Computed values

| crystal | symmetry | system | theory | remark | result | experimental value |
|---|---|---|---|---|---|---|
| NaOs2Br8 | P-1, triclinic | - | r²SCAN+rVV10 | - | mean electron effective mass 9.10 m_e | - |
| SrGa3(BO3)4 | R32, rhombohedral | - | r²SCAN | - | volume 10.0 Å³/atom | - |
| Mg4TiN4 | P-1 | Tm on Mg's site, site 2i at 0.25 0.74 0.5 | r²SCAN with HSE06 band edges | further charges may be stable | unpaired electrons outside 4f shells (charge +1) 0.00; unpaired electrons outside 4f shells (charge 0) 1 | - |
| Cs3Ni2Se4 | P21/m | (001) surface, slab: large | RPBE | relaxed again into space group Cmcm, with a volume 12% larger than its try's | adsorption energy of OH by RPBE 0.42 eV; adsorption energy of OOH by RPBE 3.60 eV; adsorption energy of OH less that of OOH by RPBE -3.19 eV | - |
| Y3RuGa3Sn2 | P-62m | - | r²SCAN | - | interband ε2 (3 eV) 19; interband ε2 (5 eV) 8.6 | - |
| SrBaO4 | C2, monoclinic | in the SrCaO4 lattice | DD-r²SCANH | - | theoretical smallest direct gap 5.669 eV | - |
| a-IGTO (Sn:In:Ga = 69:22:9) | - | - | r²SCAN+rVV10 | a learned potential made the glass | mean Born charge (Ga) 3.08 e; mean Born charge (In) 3.36 e; mean Born charge (O) -2.10 e; mean Born charge (Sn) 4.11 e | - |
| rutile MgF2 | P42/mnm | - | RPBE | - | isotropic shear modulus 46.4 GPa; isotropic Young's modulus 117 GPa; isotropic Poisson's ratio 0.259; elastic constant C11 113 GPa; elastic constant C12 64.9 GPa; elastic constant C13 50.5 GPa | shear modulus 54.66 GPa (tetragonal), Young's modulus 138 GPa (298 K), Poisson's ratio 0.27, C11 140.8 GPa (single crystal, 300 K), C12 89.5 GPa (sellaite, single crystal), C13 61.5 GPa (tetragonal, single crystal, 298 K) |